Simulation summary

formula	symmetry	case	functional	remark	result	lab value
La₄Hf₃O₁₂	P-1	-	r2SCAN meta-GGA	-	calculated direct gap E_g,dir with spin-orbit coupling included 4.31 eV	-
NbPt4	I4/m	-	vdW-DF2	without LO-TO splitting	highest-frequency Γ mode without LO–TO splitting 136 1/cm	-
Ta₂Nb₂Ni₂Pt₃	Cmmm	v_Ni (q = 0), Ni-rich limit	r2SCAN meta-GGA	-	defect formation energy 1.85 eV	-
Ag₃Cu₂NiSn₂	R3m	-	PET-OMat-S (machine-learned potential)	-	elastic stiffness c11 95.39 GPa; elastic stiffness c12 133.9 GPa; elastic stiffness c13 64.18 GPa; elastic stiffness c33 130.9 GPa; elastic stiffness c44 -37.94 GPa	-
V6RhIr	Pm-3	-	r2SCAN meta-GGA	-	V 3d projected DOS at the Fermi level (states/eV per V atom) 0.51; Rh 4d projected DOS at the Fermi level (states/eV per Rh atom) 0.25; Ir 5d projected DOS at the Fermi level (states/eV per Ir atom) 0.16	-
AgTaO3	P4/mbm	-	r2SCAN meta-GGA	-	electron occupation of the 4d subshell per silver atom 9.9; occupied Ag 4d band center relative to the valence band maximum -1.50 eV; electron occupation of the 5d subshell per tantalum atom 2.3; occupied Ta 5d band center relative to the valence band maximum -4.76 eV; electron occupation of the 2p subshell per oxygen atom 4.9; occupied O 2p band center relative to the valence band maximum -3.31 eV	-
LuCu2O4	I41/a	-	r2SCAN meta-GGA	-	elastic stiffness C16 27.7 GPa	-
AuAsO₄	C2/c	Hᵢ, chemical potential limit: equilibrium with host decomposition phases	r2SCAN with HSE06 band edges	-	defect formation energy at mid-gap 0.95 eV	-
Cs2NiPdCoS4	C2/m	-	r2SCAN+rVV10	doubtful	m_h* (harmonic average over directions) 4.359 m₀	-
C49 titanium disilicide	Cmcm	ε_[001] = +4.5%, uniaxial	r2SCAN+D3(BJ)-ATM	-	cell volume per atom 14.3 Å^3/atom	unstrained TiSi2 (Fddd): volume = 14.14 Å³/atom (diffraction)
La3Zn3Ga8	C2/m	-	r2SCAN meta-GGA	-	interband ε_2 at 3 eV 17; interband ε_2 at 5 eV 6.9	-
P4/mmm FePt(001) on P-4m2 CdZnTe2(001) [zincblende (100)]	-	-	r2SCAN+rVV10 with HSE06 band edges	this method failed a lab check: a barrier's change between two metals on one substrate	Schottky barrier to the conduction band 1.07 eV; Schottky barrier to the valence band 0.464 eV	-